Calculated properties

Nb$_3$SeS$_8$ (#12) by rSCAN -> computed band gap 0.00 eV
Zn6SSe2Te3 (Pm), +1.5% biaxial strain in the (001) plane by HSE06@PBE -> computed band gap 1.83 eV
Eu$_5$SiO$_4$Cl$_6$ (#15) by HSE06 -> computed band gap 3.12 eV
HgSc₂SeTe₃ (P1) by vdW-DF2 -> computed band gap 0.85 eV
ordered Cd$_{0.2}$Hg$_{0.8}$Te (#82) by HSE06 -> computed band gap 0.20 eV; vs experimental value: Cd0.2Hg0.8Te (alloy, F-43m): band gap = 0.16 eV (298 K, optical absorption)
Sc3Zr (Pmmn) by r2SCAN -> computed band gap 0.00 eV
Zn$_2$HfO$_4$ (#12) by HSE06 -> computed band gap 4.56 eV
LaNi4Ga2Al (R-3m) by PBEsol+SOC -> computed band gap 0.00 eV
NaAg$_2$Cl$_3$ (#139), (100) surface, slab thickness = 5.8 Å by MS1 -> computed band gap 1.88 eV
In2SbP (P-4m2) by HSE06 -> computed band gap 0.39 eV
ordered Hf$_{1.5}$Zr$_{0.5}$N (#12) by HSE06 -> computed band gap 0.00 eV
thallium hexachlorostannate (Tl$_2$SnCl$_6$) (#225) by HSE06 -> computed band gap 3.46 eV
Sr$_2$LaTaO$_6$ (#12) by HSE06 -> computed band gap 5.14 eV
YMgRhIn3 (Pmma) by r2SCAN -> computed band gap 0.00 eV
CdZn$_5$Se$_6$ (#156) by SOGGA -> computed band gap 0.81 eV; vs experimental value: CdZn5Se6 (alloy, F-43m): band gap = 2.43 eV (295 K, free-exciton photoluminescence)
SrMg$_2$Sb$_2$ (#164) by r²SCAN+rVV10 -> computed band gap 1.30 eV
Cs3OCl (Pnma) by HSE06 -> computed band gap 3.06 eV
KNi$_2$Se$_2$ (#139), P = 8 GPa by LDA -> computed band gap 0.00 eV; vs experimental value: KNi2Se2 (I4/mmm) at ambient pressure: band gap = 0 eV (a metal, no gap)
Rb2MnO4 (Pnma) by HSE06 -> computed band gap 1.90 eV
Au$_7$Ni$_2$ (#162) by HSE06 -> computed band gap 0.00 eV
SnGe$_6$Pb (#160) by PBEsol -> computed band gap 0.00 eV
caesium silver bismuth bromide double perovskite, r2SCAN+rVV10 optimized structure by DD-r²SCANH with spin-orbit coupling -> computed band gap 2.42 eV; vs experimental value: band gap = 1.9 eV (double perovskite)
ordered Hf$_{0.25}$Zr$_{0.75}$C (#139) by HSE06 -> computed band gap 0.00 eV
SrAu$_2$Zn$_2$ (#139) by HSE06 -> computed band gap 0.00 eV